Calculated properties

## calcite CaCO3 in R-3c
PBEsol results
frequency of the lowest Γ-point optical mode (negative values denote imaginary frequencies): 99.16 cm^-1

## BiRhSc in #216
r2SCAN results
electrical resistivity at 300 K: 30.4 μΩ cm

## half-Heusler PdMgSb, wavelength: 633, thickness: 10
PBEsol results
b*: -28
metric chroma (C*): 29
fraction of incident solar radiation absorbed by a flat surface: 39 %
VLT of a 10 nm film: 72 %
spectral width of the hyperbolic region: 0.00 eV

## AlBN2 in P-4m2, +2% biaxial strain in the (110) plane
PBEsol results
remark: doubtful
electron effective mass m*: 0.51 mₑ

## W3Nb in #221
r2SCAN results
near-Fermi-level density of states (DOS, window half-width ≈ 0.2 eV): 1.381 states/eV per atom
⟨vF⟩: 3.530 10⁵ m/s

## PbCoCl4 in I-42d
r²SCAN+U results
volume: 28.1 A^3/atom

## rubidium bromide in #225, constrained to the RbI lattice
HSE06@PBE results
calculated Eg (direct): 4.938 eV
observed: unstrained RbBr (rock salt, Fm-3m): band gap = 7.2 eV (mostly low-temperature values)

## Ti6Pd5As6 in Amm2
r2SCAN results
crystallographic density Dx: 7.65 g/cc
decomposition energy ΔEd (compound minus competing phases): 51 meV per atom
crystal binding energy relative to isolated atoms: 4.67 eV per atom
electronic DOS g(EF): 0.08 per eV per atom

## Zr3AgSe6 in #162
r²SCAN+rVV10 results
volume: 24.3 A^3/atom

## LiBBr4 in #63
r2SCAN results
electronic dielectric constant: 3.22
minimum optical vibrational frequency: -57 cm^-1
maximum zone-center phonon frequency with LO-TO splitting: 668 cm^-1

## ordered In0.5Al0.5N in #122, +3.6% (001) biaxial strain
GW (G0W0 from PBE) results
calculated band-gap energy: 2.05 eV
observed: In0.5Al0.5N (alloy, wurtzite, P63mc): optical gap = 2.56 eV (film, sputtered on sapphire, degenerate n-type 10^20-10^21 cm-3, Burstein-Moss shifted)

## potassium magnesium trichloride in #221
PET-OMAD-S (machine-learned potential) results
frequency of the lowest Γ-point optical mode (negative values denote imaginary frequencies): 53.55 cm^-1

## hexagonal trilithium phosphide in #194, +2% (0001) biaxial strain
PBEsol results
remark: doubtful
volume: 14.9 A^3/atom
observed: unstrained Li3P (P63/mmc): volume = 14.63 Å³/atom (167 K, diffraction)

## (100) Sr3AsN surface in #62
r²SCAN+rVV10 results
surface energy: 0.77 J/m²

## MnCuK2F6 in #123
r²SCAN+U results
heat of formation: -2.71 eV per atom

## LaCoOsB2 in I-4m2
r2SCAN results
magnetic moment: 0.00 μ_B/atom

## Li3GaAl2O6 in P43212
r2SCAN results
volume: 10.6 A^3/atom

## wurtzite aluminium nitride in #186, +2% (0001) biaxial strain
PBEsol results
aggregate compressional wave velocity VP: 10.26 km s⁻¹
isotropic aggregate VS: 6.050 km s⁻¹
Debye temperature (elastic): 903.9 K
observed: unstrained AlN (P63mc): longitudinal speed of sound = 10.73 km/s (ceramic, sample density 3.254 g/cm3), transverse speed of sound = 6.4 km/s (from the single-crystal elastic constants); unstrained AlN (wurtzite, P63mc): Debye temperature = 962 K (for T < 300 K)

## TiFe11Ni12O32 in #160
derived from a Pourbaix diagram (r²SCAN+U, with tabulated energies of ions and oxides) results
maximum aqueous decomposition free energy per nickel atom between 0.6 and 1.5 V at pH 14: 0.23 eV

## (011) vanadium monoarsenide surface in #63
r2SCAN results
surface energy: 1.48 J/m²

## YLuSb2 in #166
r2SCAN results
ρph(300 K) along the best-conducting direction (r2SCAN): 21.71 μΩ cm
resistivity anisotropy ρ_max/ρ_min (r2SCAN): 1
ρph(77 K) from Ziman's formula with r2SCAN: 3.57 μΩ cm
r2SCAN phonon-limited TCR at room temperature: 0.36 % per K
electron transport lifetime τtr at room temperature (Drude model, r2SCAN): 45.0 fs
r2SCAN plasma frequency: 2.24 eV

## AlCuCoNb in #99
MACE-MPA-0 (machine-learned potential) results
frequency of the lowest Γ-point optical mode (negative values denote imaginary frequencies): 111.2 cm^-1

## spinel magnesium thioaluminate
PBEsol results
frequency of the lowest Γ-point optical mode (negative values denote imaginary frequencies): 128.7 cm^-1
average κL at room temperature: 10.79 W/m-K
isotopically pure lattice thermal conductivity κ_pure at room temperature, averaged over x, y and z: 10.87 W/m-K

## ordered Na1.75Li0.25O in #215
PBEsol results
crystallographic density Dx: 2.381 g/cc
average nearest-neighbor distance ⟨dNN⟩: 2.333 Å
lattice constant a: 5.448 Å
average bond length from Li to its 4 closest atoms: 2.281 Å
average bond length from Na to its 4 closest atoms: 2.371 Å

## BeZnS2 in P3m1, +3% uniaxial strain along [0001]
HSE06@PBE results
calculated band-gap energy: 4.05 eV

## GaCoTh in #189
r2SCAN results
heat of formation: -0.44 eV per atom

## Cd(NH2)I in Pmm2
r²SCAN+rVV10 results
E_exf: 29.4 meV/Å^2

## (110) cubic tripotassium antimonide surface, slab thickness = 5.9 Å
PBEsol results
surface IP: 2.26 eV
observed: K3Sb (phase not stated): surface ionisation energy = 2.6 eV (film, effective photoemission threshold of photocathode)

## HgIr in #123
r2SCAN results
magnetic moment: 0.17 μ_B/atom

## TaMoN2 in P63/mmc
PET-OMat-S (machine-learned potential) results
frequency of the lowest Γ-point optical mode (negative values denote imaginary frequencies): 108.9 cm^-1

## hafnium monocarbide in #225, constrained to the TaC lattice
PBEsol results
average nearest-neighbor distance ⟨dNN⟩: 2.220 Å
average nearest-neighbor distance at the 6-coordinate Hf site: 2.220 Å

## BaMgO4 in #141
HSE06 results
calculated band-gap energy: 3.80 eV